We ran DFT-PBEsol on Ga4Ru5Mn [P4/mmm, No. 123] and found that its lowest optical phonon at the zone centre (negative if imaginary) is 74.42 cm⁻¹.
We ran DFT-PBE on orthorhombic K3SbS4 and found that its lattice constant a is 10.898 Å, its lattice constant b is 11.551 Å and its lattice constant c is 7.823 Å. Experiment gives it a = 10.731, b = 11.279, c = 7.709 Å (powder, 295 K, synchrotron X-ray diffraction, on the paper's own axes).
When a (011)-oriented SnNi2Y2 surface [Immm, No. 71] (half a layer of Sn termination above YNi) is calculated with DFT-r2SCAN, the tensile surface stress averaged over directions is 1.5 N/m.
We ran r2SCAN+rVV10 with HSE06 band edges on a tellurium vacancy defect in Sb2TeS2 [R3m, No. 160] (under the most favorable growth conditions for the defect) (remark: further charges may be stable) and found that its formation energy with Fermi level in mid gap is 0.42 eV.
We ran DFT-r2SCAN on AlSiP [R3m, No. 160] and found that its vibrational free energy (50 K) is 59 meV/atom, its vibrational free energy (100 K) is 57 meV/atom, its vibrational free energy (200 K) is 49 meV/atom, its vibrational free energy (298 K) is 32 meV/atom, its vibrational free energy (600 K) is -57 meV/atom and its vibrational free energy (1000 K) is -232 meV/atom.
When NbCuO3 [P-1, No. 2] is calculated with DFT-PBEsol, the formation energy is -1.94 eV/atom.
We ran r2SCAN+rVV10 with HSE06 band edges on the cubic Mg2Si(110)/rhombohedral KPrO2(10-14) interface (remark: 4f levels left out) and found that its valence offset (film less substrate) is 3.36 eV and its conduction offset (film less substrate) is -1.13 eV.
We ran r2SCAN+rVV10 on La5Ge2Bi2 [Cmce, No. 64] and found that its calculated band gap is 0.00 eV.